Compound; Theory; Bulk modulus K calculated with AFQMC [GPa]; Equilibrium volume V_0 from auxiliary-field QMC [Å³/atom]; AFQMC volume correction [%]; experimental value
3C-SiC; AFQMC on the volume (with the RPA's size correction); 226.6; 10.36; 0.3; bulk modulus = 225 GPa (zinc blende (3C, beta), quoted earlier experiment), volume = 10.35 Å³/atom (diffraction)